We ran HSEsol on Sr₇NiGa₁₆Te₁₆Se₁₆ (P2, No. 3) and found that its enthalpy of formation is -0.94 eV per atom.
We ran r2SCAN on BaZn₂(PO₄)₂ (P2₁/c, No. 14) and found that its enthalpy of formation is -2.51 eV per atom.
When Pt₆CuAl (P4/mmm, No. 123) is calculated with r2SCAN, the enthalpy of formation is -0.41 eV per atom.
We ran r2SCAN, corrected for spin-orbit coupling on Pt2Al3 (P-3m1) and found that its enthalpy of formation is -1.06 eV per atom. As measured, it has a formation enthalpy of -475 kJ/mol (quoted from the de Boer and Pretorius compilations).
When lithium scandium tungstate (C2/c, No. 15) is calculated with r2SCAN, the enthalpy of formation is -2.71 eV per atom.
When NbPt (P4/mmm, No. 123) is calculated with PET-OMAD-S (machine-learned potential), the enthalpy of formation is -0.65 eV per atom.
When ZnTa₂Se₆ (P4₂/mnm, No. 136) is calculated with OFR2 (remark: doubtful: it includes the strain energy of another functional's geometry), the enthalpy of formation is -0.57 eV per atom.